Simulation summary

At the r2SCAN level, Lu2CoGa3 (P-3m1) shows a volume of 18.0 Å³ per atom. Experiment gives Lu2CoGa3 (P63/mmc) a volume of 18.46 Å³/atom (diffraction).

At the r2SCAN level, TaCu2Zn3 (P4/mmm) shows a reflectance (450 nm) of 46 %, a reflectance (550 nm) of 50 %, a reflectance (633 nm) of 53 % and a reflectance (650 nm) of 54 %.

According to r²SCAN+rVV10, the (110) chalcopyrite CuBTe2 surface has a surface ionization energy of 4.86 eV.

At the HSE06 level, monoclinic Ba4Se2IBr (No. 10) shows a theoretical band gap with spin-orbit coupling of 0.00 eV.

At the r²SCAN+rVV10 shifted to the HSE06 gap level, hexagonal Rb3Bi (No. 194) shows a theoretical onset above band gap of 0.22 eV, an onset of direct absorption at 10 per μm of 1.63 eV, a direct absorption at 589 nm of 23 per μm and an efficiency of an ideal solar cell 0.5 μm thick by direct absorption of 4.5 %.

According to r2SCAN, monoclinic ScPtGaSi (No. 12) has a reflectance (450 nm) of 51 %, a reflectance (550 nm) of 52 %, a reflectance (633 nm) of 55 % and a reflectance (650 nm) of 55 %.

At the r2SCAN level, trigonal LaCu3S3 (No. 162) (T = 300 K) shows a lattice thermal conductivity within one 100 nm grain (a) of 1.3 W/(m K), a lattice thermal conductivity within one 100 nm grain (b) of 1.3 W/(m K) and a lattice thermal conductivity within one 100 nm grain (c) of 1.1 W/(m K).

According to PBE0+SOC, monoclinic Cu2Ga2Se2TeS (No. 5) has a bulk modulus of 64 GPa.

At the r2SCAN level, D022 TaPd3 (I4/mmm) shows an electron phonon coupling lambda of 0.18, a three lowest branches share of lambda of 34 %, a superconducting temperature of 0.00 K, a superconducting temperature anisotropic of 0.00 K, a Sommerfeld coefficient with phonon enhancement of 3.7 mJ/(K² mol of formula units) and a states of both spins at Fermi level of 0.33 per eV per atom.

At the r2SCAN level, orthorhombic La3Cu4Si4 (No. 71) shows a shear modulus of 59 GPa and a Young's modulus of 148 GPa.

According to M11, tetragonal MgHg2WN4 (No. 121) has a theoretical smallest direct gap of 6.882 eV.

At the r2SCAN level, 15R-SiC (-0.8% (11-20) biaxial strain) shows a volume of 10.2 Å³ per atom. When unstrained SiC (P3m1) is measured, the volume is 10.34 Å³/atom (diffraction).

At the r2SCAN level, tetragonal Ba2Pt4SnGe3 (No. 115) shows a states at the Fermi level of 0.47 per eV per atom.

According to HSE06, Co on Hf's site in amorphous HfAl2O5 (mean over sites) (remark: this method missed its lab check; a learned potential made the glass) has a vertical level above valence band (charge 0 to -1) of 2.51 eV, a vertical level below conduction band (charge 0 to -1) of 3.21 eV, a vertical level above valence band (charge -1 to -2) of 3.63 eV, a vertical level below conduction band (charge -1 to -2) of 2.10 eV, a vertical level above valence band (charge -2 to -1) of 1.21 eV and a vertical level below conduction band (charge -2 to -1) of 4.52 eV.

At the r2SCAN level, the (111) surface of half-Heusler YPdSb (F-43m) (ending in half a plane of Y over Pd, from the bulk band edges) shows a surface electron affinity of 1.99 eV.

According to LDA, In2Al3P5 (I-4m2) has a volume of 21.8 Å³ per atom.